Computed values

C₅H₁₇N₂NaO₁₁P₂ (#2) was studied in r²SCAN+rVV10, where its electron DOS effective mass equals 6.1 m_e, its effective conduction band density of states (300 K) equals 3.8e+20 cm^-3, its energy separation to the next conduction band equals 0.16 eV, its hole mass equals 11 m_e, its hole DOS effective mass equals 12 m_e and its effective DOS N_v (T = 300 K) equals 1.1e+21 cm^-3.
Within HSE06+D3, zirconium tin platinum selenide (ZrSnPtSe₆) (#156) (+2% biaxial strain in the (0001) plane) is found to have a V/N of 24.9 Å³ per atom.
Experimentally, Ir2Sr (Fd-3m) has a band gap of 0 eV (Laves, a metal, no gap). Within HSE06, C15 Ir₂Sr is found to have a calculated band gap E_g of 0.00 eV.
rubidium thallium arsenide (Rb₂TlAs) (#11) was studied in r²SCAN+rVV10, where its effective mass of electrons equals 0.49 m_e.
Within r²SCAN+U, MnO₄Sb (#65) (at 300 K) is found to have a lattice thermal conductivity along the a axis within a single 100 nm grain of 17 W m-1 K-1, an intragrain lattice thermal conductivity along b for a grain size of 100 nm of 6.5 W m-1 K-1 and an intragranular κ_lat along the c axis (grain size 100 nm) of 41 W m-1 K-1.
Experiment gives AgIn5Se8 (P-42m) a volume of 27.86 Å³/atom (diffraction). Within r²SCAN+rVV10, AgIn5Se8 (P-42m) is found to have a V/N of 28.2 Å³ per atom.
Within r²SCAN+rVV10 with HSE06 band edges, a nitrogen-for-antimony substitution in cubic aluminum antimonide is found to have a (-1/0) thermodynamic transition level above the valence band edge of 1.24 eV, a (-1/0) thermodynamic transition level below the conduction band edge of 0.52 eV, a (-2/-1) thermodynamic transition level above the valence band edge of 1.58 eV and a (-2/-1) thermodynamic transition level below the conduction band edge of 0.18 eV.
Measurements on CdSnP2 (I-42d) find a formation enthalpy of -89.8 kJ/mol. Within r²SCAN+D4, chalcopyrite cadmium tin phosphide (#122) is found to have a heat of formation of -0.17 eV per atom.
Within r²SCAN, CdCu₂S₄Si (#121) (at 300 K) is found to have a 3rd-order/2nd-order force ratio in percent for thermal displacements with classical statistics of 20, a 4ph percentage of the scattering rate of heat-carrying modes of 17 and a coherence contribution to lattice thermal conductivity in percent of 3.
LaNi2Mg (R-3m) was studied in SevenNet-l3i5 (machine-learned potential), where its lowest ω_opt(Γ) (< 0 if imaginary) equals 87.65 1/cm.
Within PBEsol, palladium nickel germanide (PdNiGe) (#129) (+0.75% biaxial strain in the (110) plane) is found to have a DOS within ~0.2 eV of E_F of 0.174 states/eV per atom, a strain energy of 1.564 meV per atom and a mean biaxial stress (tension positive) of 2.455 GPa.
Within r²SCAN+rVV10, MgSb₂Se₄ (#12) is found to have an averaged Mg self-IFC of 68 N/m, an averaged Sb self-IFC of 111 N/m and an averaged Se self-IFC of 88 N/m.
AsBiCaO₆ (#149) was studied in r²SCAN, where its V/N equals 13.1 Å³ per atom.
pre-perovskite lead titanate (100) (terminated by Pb (out of PbO), with O, O, O (out of PbO) and PbTi beneath, from the bulk band edges) was studied in HSE06, where its surface electron affinity χ equals 2.09 eV.
Within HSE06 with spin–orbit coupling, the junction between CdSe and InGaAs (In content 87.5%), pseudomorphic on In₀.₈₇₅Ga₀.₁₂₅As(110) is found to have a valence band offset E_v(CdSe) − E_v(In₀.₈₇₅Ga₀.₁₂₅As) of -0.771 eV, a calculated E_g(CdSe) of 1.369 eV and a calculated E_g(In₀.₈₇₅Ga₀.₁₂₅As) of 0.340 eV.
Within r²SCAN with HSE06 band edges, a nitrogen-for-sulfur substitution in Ag₂LiPS₄ (#121) (in the growth that favours it most) (remark: further charges may be stable) is found to have an energy of formation for net charge -1 with the electron chemical potential at the VBM of 3.29 eV.